Computed values

formula; space group; case; method; result; observed
triclinic (H3O)C2O2Cl2F·5H2O; P-1; -; r2SCAN+rVV10; volume 9.9 Å³ per atom; -
monoclinic Hf3N4; C2/m; ε_biax = -1.5% in the (001) plane; PET-OMat-S (machine-learned potential); volume 12.9 Å³ per atom; unstrained Hf3N4 (I-43d): volume 10.75 Å³/atom (diffraction)
triclinic FeHg2KCl8; P-1; -; r2SCAN+U+rVV10; volume 26.2 Å³ per atom; -
HgGa2Br6; C2/c; -; r2SCAN+rVV10; "energy above hull 51 meV/atom; cohesive energy 2.51 eV/atom; density 4.60 g/cm³; formation energy with spin-orbit coupling -0.751 eV/atom"; -